DFT results

La12Cu5Bi (Immm) by DFT-r2SCAN -> energy above the hull (EAH) 48 meV/atom, crystal binding energy relative to isolated atoms 4.03 eV atom⁻¹, Fermi-level density of states 0.90 per eV per atom, bare Sommerfeld coefficient 38.2 mJ/(mol K²), calculated density 6.71 g cm⁻³, E_form (SOC) -0.197 eV atom⁻¹
non-crystalline HfO2-Al2O3 (molar ratio 83.7:16.3) by r²SCAN+rVV10 (remark: a learned potential made the glass) -> vibrational entropy at 300 K 2.21 k_B per atom, zero-point vibrational energy 73.3 meV/atom
Ho3Rh3Ga8 (Immm) by DFT-r2SCAN -> energy above the hull (EAH) 38 meV/atom, Fermi-level density of states 0.51 per eV per atom, bare Sommerfeld coefficient 16.8 mJ/(mol K²), calculated density 9.17 g cm⁻³
Fe5B6 (Cmmm) by PBEsol+DMFT at 600 K with a fixed double counting -> relative DMFT spectral weight of the magnetic ions at the poorer gap edge (taken as 0 for no gap or a gap set by a wide band) 0.00 %, electronic heat capacity coefficient by DMFT 98 mJ/(mol K²)
Zr4CrZn3 (P4/mmm), (110) surface, 6.9 Å film by PBEsol+DMFT -> Sommerfeld coefficient 39.104 mJ/(mol K²)
TaNbSi (Fmmm) by PBEsol+DMFT -> Sommerfeld coefficient 3.876 mJ/(mol K²)
Mg6SnO8 (Fm-3m) by DFT-r2SCAN -> constant-volume heat capacity at 50 K 15 J/(mol K), constant-volume heat capacity at 100 K 78 J/(mol K), constant-volume heat capacity at 200 K 212 J/(mol K), constant-volume heat capacity at 298 K 280 J/(mol K), constant-volume heat capacity at 600 K 346 J/(mol K), constant-volume heat capacity at 1000 K 364 J/(mol K)
NbCo3 (R-3m) by PBEsol+DMFT -> Sommerfeld coefficient 11.212 mJ/(mol K²)
Sc3RhPd2Sn3 (P-62m) by DFT-r2SCAN -> energy above the hull (EAH) 0.0 meV/atom, crystal binding energy relative to isolated atoms 4.86 eV atom⁻¹, Fermi-level density of states 0.29 per eV per atom, bare Sommerfeld coefficient 6.21 mJ/(mol K²), calculated density 7.79 g cm⁻³, E_form (SOC) -0.915 eV atom⁻¹
TiZn16 (Cmcm) by DFT-r2SCAN -> energy above the hull (EAH) 0.0 meV/atom, crystal binding energy relative to isolated atoms 1.73 eV atom⁻¹, Fermi-level density of states 0.24 per eV per atom, bare Sommerfeld coefficient 9.7 mJ/(mol K²), calculated density 7.40 g cm⁻³ [experimental value: density 6.99 g/cm³ (X-ray density, X-ray diffraction)]
Cd2Ti3O8 (C2/m) by r²SCAN, harmonic, at constant volume -> harmonic phonon specific heat C_ph at 298 K using the r2SCAN functional 250 J/(mol K)
ScMgAgIn (F-43m) by DFT-r2SCAN -> energy above the hull (EAH) 35 meV/atom, crystal binding energy relative to isolated atoms 3.10 eV atom⁻¹, Fermi-level density of states 0.35 per eV per atom, bare Sommerfeld coefficient 3.32 mJ/(mol K²), calculated density 5.96 g cm⁻³
AlB2-type scandium diboride by PBEsol with the coupling to phonons -> γ 2.97 mJ/(mol K²) [experimental value: Sommerfeld coefficient 2.199 mJ/(mol K²)]
SrMgGe (Pnma) by DFT-r2SCAN -> constant-volume heat capacity at 50 K 25.5 J/(mol K), constant-volume heat capacity at 100 K 51.6 J/(mol K), constant-volume heat capacity at 200 K 67.5 J/(mol K), constant-volume heat capacity at 298 K 71.4 J/(mol K), constant-volume heat capacity at 600 K 73.8 J/(mol K), constant-volume heat capacity at 1000 K 74.4 J/(mol K)
ordered Hf2.5Ti0.5Sn (I4/mmm) by PBEsol+DMFT -> Sommerfeld coefficient 8.808 mJ/(mol K²)
Ba3RhAg (P21/m) by DFT-r2SCAN -> energy above the hull (EAH) 59 meV/atom, crystal binding energy relative to isolated atoms 3.07 eV atom⁻¹, Fermi-level density of states 0.61 per eV per atom, bare Sommerfeld coefficient 7.20 mJ/(mol K²), calculated density 5.54 g cm⁻³
La2CoTiO6 (P21/c) by r²SCAN+U -> phonon entropy at 50 K 15 J/(mol K), phonon entropy at 100 K 56 J/(mol K), phonon entropy at 200 K 145 J/(mol K), phonon entropy at 298 K 219 J/(mol K), phonon entropy at 600 K 374 J/(mol K), phonon entropy at 1000 K 497 J/(mol K)
AlB2-type TiB2 (P6/mmm) by DFT-r2SCAN -> constant-volume heat capacity at 50 K 0.6 J/(mol K), constant-volume heat capacity at 100 K 7.2 J/(mol K), constant-volume heat capacity at 200 K 27.6 J/(mol K), constant-volume heat capacity at 298 K 43.2 J/(mol K), constant-volume heat capacity at 600 K 63.9 J/(mol K), constant-volume heat capacity at 1000 K 70.5 J/(mol K) [experimental value: heat capacity 10.58 cal/(mol K) (298 K)]
Au3Pd2 (Immm) by PBEsol+DMFT -> Sommerfeld coefficient 3.290 mJ/(mol K²)
Nb4SiC2 (Cmcm) by DFT-r2SCAN -> energy above the hull (EAH) 53 meV/atom, crystal binding energy relative to isolated atoms 7.18 eV atom⁻¹, Fermi-level density of states 0.36 per eV per atom, bare Sommerfeld coefficient 5.88 mJ/(mol K²), calculated density 7.37 g cm⁻³
beryllium monosulfide (BeS) (P42/mnm) by DFT-PBEsol -> lowest zone-center optical phonon frequency (negative if imaginary) 66.89 cm^-1, linear CTE α_avg (300 K) 5.271 ppm/°C, Grüneisen constant γ at 300 K 0.682, constant-pressure heat capacity (Cp) at 300 K 36.74 J/(mol K), S(298.15 K) 32.06 J/(mol K) [experimental value: BeS (F-43m): heat capacity 34 J/(mol K) (298 K), standard entropy 34 J/(mol K) (298 K)]
Ca2CuO3 (Immm) by harmonic phonons in HSE06 (with PBEsol+U's Born charges) -> HSE06 vibrational entropy S_vib at 298 K 125.4 J/(mol K), isochoric phonon heat capacity at 298 K (harmonic, HSE06 hybrid functional) 123.6 J/(mol K), upper edge divided by lower edge of the lowest-frequency gap in the HSE06 phonon spectrum (set to 1 without a gap) 1.08, ω_max(Γ) (HSE06, no LO-TO splitting) 675 cm^-1, largest imaginary phonon frequency (HSE06, given as negative, 0 if none) 0 cm^-1, minimum Γ-point optical mode frequency with the HSE06 hybrid functional (imaginary modes negative) 147 cm^-1 [experimental value: highest zone-centre phonon 670 cm⁻¹ (powder, FTIR transmission)]
PtTe (R-3m) by Eliashberg theory (on r²SCAN's linear response, with PBEsol's spin-orbit correction) -> γ (r2SCAN, with SOC correction if any) 3.03 mJ/(mol K²), r2SCAN superconducting critical temperature from the anisotropic Eliashberg equations with any spin–orbit coupling (SOC) correction applied 0.3 K, λ_ep 0.42, superconducting critical temperature T_c (isotropic Migdal–Eliashberg, r2SCAN, with any spin–orbit coupling correction) 0.2 K, intrinsic London penetration depth from r²SCAN, with any correction for spin-orbit coupling 43 nm, clean-limit coherence length (r2SCAN, with any SOC correction) 3083 nm [experimental value: Sommerfeld coefficient 3 mJ/(mol K²) (from 0.63 to 2.3 K, from the heat capacity, on a single crystal)]
Heusler ScCo2Sn by DFT-r2SCAN -> energy above the hull (EAH) 0.0 meV/atom, crystal binding energy relative to isolated atoms 4.55 eV atom⁻¹, Fermi-level density of states 0.26 per eV per atom, bare Sommerfeld coefficient 2.44 mJ/(mol K²), calculated density 7.78 g cm⁻³, E_form (SOC) -0.363 eV atom⁻¹